Simulation summary

Mg2Hg3Te5 (space group Imm2) by PBEsol → harmonic mean of the directional hole effective masses 0.096 mₑ
wurtzite ZnS, (11-20) biaxial strain, ε = -3% by LDA → harmonic mean of the directional hole effective masses 0.432 mₑ; vs experimental value: unstrained ZnS (P63mc): hole mass = 1.4 m_e (along c, top)
GaYN2 (space group P-4m2) by rSCAN → harmonic mean of the directional hole effective masses 1.414 mₑ
zinc-blende InP (space group F-43m), at a pressure of 4 GPa by PBE → harmonic mean of the directional hole effective masses 0.162 mₑ; vs experimental value: InP (F-43m) at ambient pressure: hole mass = 0.6 m_e (300 K)
HgMg3S2Se2 (space group Cm), constrained to the Cd3HgS2Se2 lattice by r²SCAN (remark: doubtful) → harmonic mean of the directional hole effective masses 0.788 mₑ
matlockite-type BaFI by PBE (remark: doubtful) → harmonic mean of the directional hole effective masses 0.994 mₑ
w-AlN, (0001) biaxial strain, ε = -2% by PBEsol → harmonic mean of the directional hole effective masses 0.867 mₑ, modulus of rigidity (Hill average) 122.0 GPa, Hill-averaged Young's modulus 310.3 GPa, stiffness matrix element C11 418.5 GPa, stiffness matrix element C12 167.3 GPa; vs experimental value: unstrained AlN (P63mc): shear modulus = 130 GPa, Young's modulus = 300 GPa (technical ceramic, density 3.0 g/cm3), C12 = 149 GPa; unstrained AlN (wurtzite, P63mc): C11 = 410 GPa (300 K)
tetragonal MgF2, uniaxial [001] strain of +2%, laterally clamped by PBEsol+D3 → harmonic mean of the directional hole effective masses 3.040 mₑ, E(ε) − E(0) 2.684 meV per atom, uniaxial normal stress (compression negative) 3.708 GPa